DFT results

formula  symmetry  system  experiment  theory  remark  result
BaAuGa2Sn  I4mm  -  -  r²SCAN  -  elastic constant C11 81.8 GPa; elastic constant C12 46.6 GPa; elastic constant C13 45.5 GPa; elastic constant C33 80.6 GPa; elastic constant C44 28.1 GPa; elastic constant C66 26.4 GPa
Sr8Bi5I  I-4  -  -  r2SCAN+rVV10  -  calculated Eg^dir 1.13 eV; bandgap calculated with spin–orbit coupling (SOC) 0.70 eV
SrNbO3(010) (Pnma)/ZrO2(001) (P42/nmc), fit 2  -  -  -  r2SCAN+rVV10  -  minimum atom–atom distance between film and substrate 2.09 Å; interface dipole -1.96 eV
RbAgSiCl6  P312  -  -  rMS-RPBEl  -  formation enthalpy -1.04 eV/atom
CaIn2P2  R-3m  electrons  -  r2SCAN + SOC  The undoped crystal's own electrons and holes change the coefficient by 10 μV/K or more up to 10¹⁸ per cm³ at 900 K, and the second set's often at heavier doping and lower temperature too. Those values hang on the gap, and on giving electrons and holes the same relaxation time. r2SCAN usually makes a gap too narrow. HSE06 gives these bands a gap of 1.12 eV  thermoelectric power at 900 K and a carrier density of 1e+18 cm⁻³ -519 μV K⁻¹; thermoelectric power at 900 K and a carrier density of 1e+19 cm⁻³ -436 μV K⁻¹; thermoelectric power at 900 K and a carrier density of 1e+20 cm⁻³ -257 μV K⁻¹; thermoelectric power at 900 K and a carrier density of 1e+21 cm⁻³ -126 μV K⁻¹
CrRh2Pt3  Cm  -  -  MS-PBEl  -  density of states within about 0.4 eV of the Fermi energy 1.179 states/eV per atom; spin polarization around the Fermi energy 24.26 %; largest local spin magnetic moment μ_spin 2.429 μ_B
FrZn2F6  P-31m  -  -  r²SCAN  -  net spin moment 0.11 Bohr magnetons per atom
Sr2Pd3AgZn4  P-4m2  -  -  r²SCAN  -  lightness in the CIE L*a*b* color space 86; CIELAB a* -2; b* coordinate in CIELAB colour space 12; CIELAB chroma C* 12
K2PbSe2O8  R-3m  -2.4% biaxial strain in the (11-20) plane  -  HSE06+BSE  -  binding energy of the lowest zero-momentum exciton 1.503 eV; energy of the lowest optically active exciton 4.859 eV; refractive index at λ = 589 nm from the Bethe–Salpeter equation 1.947
alpha-stannous selenide  Pnma  -  hole mass 0.35 m_e (photoemission)  GLLB-SC  -  directionally averaged hole effective mass (harmonic mean) 0.348 m0
Cd3Hg2S5  Imm2  -  -  BEEF-vdW  without LO-TO splitting  highest Γ-point phonon frequency 266 cm-1
Cu2O(AsO4)  Pc  -  -  r²SCAN  -  elastic constant C11 159 GPa; elastic constant C12 51.4 GPa; elastic constant C13 55.7 GPa; elastic constant C22 87.6 GPa; elastic constant C23 33.7 GPa; elastic constant C33 149 GPa
Cs3MnO4  Imm2  -  -  r2SCAN+U  -  m*_DOS (electrons) 8.9 m0; conduction band effective density of states Nc at 300 K 6.7e+20 cm^-3; energy of the next same-spin conduction band above the lowest conduction band 0.02 eV; energy separation to the opposite-spin conduction band minimum 0.58 eV; hole effective mass mh* 10 m0; hole density-of-states effective mass 10 m0
Zr2NiAu3Al2  P3m1  -  -  r²SCAN  -  bare Drude plasma energy 3.01 eV; smallest eigenvalue of the unscreened plasma frequency tensor 1.86 eV; ħω of the lowest plasmon 14.02 eV; solar-weighted absorptance of an optically thick sample 50 %; T_lum (film thickness 10 nm) 21 %; width of the energy range where the principal components of Re ε differ in sign 0.05 eV
PdIn2F6  Fm-3m  -  -  r²SCAN  -  crystallographic density Dx 4.805 g cm⁻³; nearest-neighbor distance averaged over all atoms 2.165 Å; cell parameter a 8.537 Å; average distance from the In site to its 12 nearest neighbors 3.026 Å
LaPdCrO6  P-31c  -  -  r2SCAN + SOC  -  spin magnetization 0.10 T
LiSm2MnS5  Cmc21  -  -  r²SCAN  -  separation of the two highest valence bands in the VBM spin channel 0.01 eV
Nd5Cu5O13  P2/m  -  -  r²SCAN  -  largest local spin moment inside an atomic sphere, neglecting 4f moments 0.58 μ_B
FePt2Cu  I4/mmm  -  -  r²SCAN  -  logarithmic volume derivative of the magnetic moment 0.30; bulk modulus B 220 GPa
MgNiMnF6  P-31c  -  -  r2SCAN+U shifted to the HSE06 gap  -  refractive index extrapolated to infinite wavelength 1.48; electronic part of the relative permittivity (εel) 2.19; n(589 nm) 1.49; birefringence in the long-wavelength limit 0.016; Δn at 589 nm 0.016; Abbe no. 72
Y2RhPt  P4/mmm  -  -  r²SCAN  -  electric field gradient (EFG) Vzz at yttrium nuclei -0.53 ×10²¹ V/m²; Y quadrupolar asymmetry parameter ηQ 0.00; Rh quadrupolar asymmetry parameter ηQ 0.00
high-pressure clinoenstatite (MgSiO3)  C2/c  -0.75% biaxial strain in the (001) plane  unstrained MgSiO3 (R-3): highest zone-centre phonon 802 cm⁻¹ (powder, 293 K, Raman spectroscopy)  HSE06  without LO-TO splitting  highest Γ-point phonon frequency 1083 cm-1
YGa2BO6  C2/c  hole carriers  -  HSE06 + SOC  -  peak τ-scaled power factor σS²/τ at 300 K 12 ×10¹⁰ W/(m K² s); peak τ-scaled power factor σS²/τ at 600 K 21 ×10¹⁰ W/(m K² s); peak τ-scaled power factor σS²/τ at 900 K 22 ×10¹⁰ W/(m K² s)
Ca2Ni3PdGe4  P-4m2  -  -  r²SCAN  -  incompressibility 105 GPa